First-principles data

HSE06 hybrid DFT run on rhombohedral Sr2AgPBr2 (space group R-3m, No. 166) finished: calculated E_gap = 1.36 eV
PET-OMAD-S (machine-learned potential) run on antifluorite lithium sulfide (space group Fm-3m, No. 225) (remark: without LO-TO splitting) finished: highest optical phonon frequency at Γ = 379 cm^-1; vs observed: highest zone-centre phonon 373 cm⁻¹ (powder, Raman spectroscopy)
HSE03 run on cubic scandium bromide (space group Pm-3m, No. 221) finished: calculated direct band gap = 3.471 eV; vs observed: ScBr3 (R-3): optical gap 3.5 eV (p to d band edge, approximate, optical absorption)
r2SCAN meta-GGA run on Ba2SeI2 (space group R-3m) finished: density = 4.34 g/cm³, energy relative to competing phases = 58 meV/atom, cohesive energy Ec = 3.97 eV atom⁻¹
r2SCAN meta-GGA run on wurtzite boron nitride finished: magnetic moment = 0.00 μB/atom
r2SCAN meta-GGA run on CsZrTe2 (space group P63/mmc) finished: density = 5.64 g/cm³, energy relative to competing phases = 69 meV/atom, cohesive energy Ec = 3.88 eV atom⁻¹, Fermi-level density of states = 0.43 per eV per atom
DFT (PBE) run on L12 ScPt3 (space group Pm-3m) finished: bulk modulus K = 200 GPa
r2SCAN+rVV10 run on tetragonal Li2Sn5 (space group P4/mbm, No. 127) finished: formation energy per atom = -0.18 eV atom⁻¹
r2SCAN+rVV10 run on K2AgVSe4 (space group Fddd) finished: magnetic moment = 0.00 μB/atom
r2SCAN meta-GGA run on hexagonal LuAP (space group P6_3/mmc, No. 194) finished: volume per atom = 11.3 Å3/atom
PBE+D3(BJ) run on 2H-WSSe (space group P63mc), -1% biaxial strain in the (0001) plane finished: static εr = 12.6
PBEsol+DMFT at 600 K with a fixed double counting run on Lu3Fe2Si3 (space group Cmcm), double counting: fixed, kelvin: 600 finished: relative DMFT spectral weight of the magnetic ions at the poorer gap edge (taken as 0 for no gap or a gap set by a wide band) = 0.0 %
DFT (PBEsol) run on cubic WV2 (space group Fd-3m, No. 227) (remark: without LO-TO splitting) finished: highest optical phonon frequency at Γ = 461 cm^-1
DFT (PBE) run on Cs3SnCl (space group P63/mmc) finished: calculated E_gap = 0.00 eV
DFT-LDA run on cubic barium aluminum tantalate (space group Fm-3m, No. 225) finished: electron effective mass = 0.77 m₀
HSE03 run on Sc2SeTe2, freestanding sheet, two layers, parallel, Te over Sc finished: calculated direct band gap = 1.756 eV
a Pourbaix diagram (r2SCAN, with tabulated energies of ions and oxides) run on YScS2 (space group R-3m), pH: 7 finished: ΔG_pbx (pH 7, 1.23 V) = 5.87 eV atom⁻¹, fraction of non-O, non-H atoms dissolved or released as gas at pH 7 and 1.23 V = 75 %, volume ratio of oxygen-containing solid products to the parent phase at pH 7 and 1.23 V = 0.4
r2SCAN, for the best-conducting or the mean polarisation run on cubic PaRu3C (space group Pm-3m, No. 221) finished: lowest plasmon energy ħω_p (highest-conductivity or averaged polarization) = 12.81 eV
DFT (PBEsol) run on tetragonal CdHgSe2 (space group P-4m2, No. 115) finished: lowest zone-center optical phonon frequency (negative if imaginary) = 25.79 cm^-1
DFT (PBE) run on tetragonal YbZnGaH (space group P4/nmm, No. 129) finished: magnetic moment = 0.00 μB/atom
r2SCAN+rVV10 run on tetragonal Mn2PCl (space group P4mm, No. 99) finished: maximum local magnetic moment = 4.05 μ_B, μ_0M_s = 0.00 T, min(E_non-FM) − EFM = -273 meV per magnetic atom
G₀W₀@r2SCAN, before the exciton run on Cs2Li2SiO4 (space group P-1) finished: calculated G0W0 band gap without excitonic effects = 6.81 eV
PET-OMAD-S (machine-learned potential) run on La3PbTe4 (space group Pm-3m) finished: Hill shear modulus = 14.04 GPa, VRH Young's modulus = 39.21 GPa, frequency of the highest optical mode at Γ in the computed cell = 142.7 cm^-1, mixing energy relative to LaTe and PbTe in the Fm-3m structure = 24.45 meV/atom, Hill-averaged Poisson ratio = 0.397, longitudinal acoustic velocity (polycrystalline average) = 3.383 km/s
HSE06 hybrid DFT run on trigonal Ba2HfSnO6 (space group P-3m1, No. 164) finished: calculated E_gap = 5.62 eV
r2SCAN+rVV10 run on orthorhombic PbYCuS3 (space group Pnma, No. 62) finished: density = 5.89 g/cm³, energy relative to competing phases = -13 meV/atom, cohesive energy Ec = 4.78 eV atom⁻¹; vs observed: PbYCuS3 (orthorhombic): density 5.818 g/cm³ (calculated from X-ray cell)
diffusion Monte Carlo on cohesion (with LDA's fixed nodes) run on monoclinic zirconia finished: DMC cohesive energy = 7.69 eV atom⁻¹; vs observed: cohesive energy 7.59 eV per atom (atomization enthalpy at 298 K, from measured heats, thermochemical cycle)
r2SCAN meta-GGA run on tetragonal La2CdO2Se2 (space group P4_2/nmc, No. 137) finished: r2SCAN electronic dielectric constant = 5.93
r2SCAN+U run on orthorhombic MnPd3O6 (space group Cmmm, No. 65) finished: volume per atom = 11.2 Å3/atom
r2SCAN+U run on cubic CsCrSnCl6 (space group F-43m, No. 216) finished: density = 3.14 g/cm³
DD-RSH-CAM run on tetragonal Li2BeP4O12 (space group P-42_1c, No. 114) finished: offset of the lowest direct gap above the band gap calculated with DD-RSH-CAM = 0.01 eV
PET-OMAD-S (machine-learned potential) run on cubic nickel arsenic sulfide (space group P2_13, No. 198) finished: volume per atom = 14.8 Å3/atom; vs observed: volume 15.28 Å³/atom (diffraction)
optB86b-vdW run on trigonal LaSiBr (space group P-3m1, No. 164) finished: density = 4.99 g/cm³, energy relative to competing phases = -4 meV/atom, Fermi-level density of states = 0.31 per eV per atom